Crystal	Symmetry	Case	Method	Volume [Å³/atom]	lab value
Cs2AgP3O9	R3	-	r2SCAN+rVV10	21	-
Ta2CSe2	P-3m1	-	r²SCAN	18	-
rutile-type silicon dioxide	-	-3.6% strain applied along the [110] axis	BKS (force field)	7	unstrained SiO2 (P42/mnm): volume = 7.76 Å³/atom (diffraction)
cubic perovskite cesium cadmium fluoride	Pm-3m	(001) in-plane biaxial strain of -1%	rSCAN	18	-